Simulation summary

MgTe in R-3m, at 300 K by r2SCAN+rVV10 => median phonon MFP for thermal transport 69 nm, κ-weighted median phonon speed 1.7 km/s, τ_median of heat-conducting phonons 31 ps
AlB2-type TaB2 in #191 by GGA-PBEsol => bulk modulus B 320 GPa; vs experiment: bulk modulus = 336.3 GPa (AlB2-type hexagonal, powder, equation of state from high-pressure X-ray diffraction)
PrFe(CN)6·4H2O in Cmcm by HSE (remark: 4f levels left out) => calculated band gap 3.0 eV
ordered NbMo2.5W2.5 in #13, (001) plane strained biaxially by +0.5% by HISS => electronic DOS in a window of about ±0.4 eV centered on the Fermi energy 0.331 states/eV per atom, E_strained − E_unstrained 1.487 meV/atom, direction-averaged in-plane stress σ_ip (positive for tension) 2.924 GPa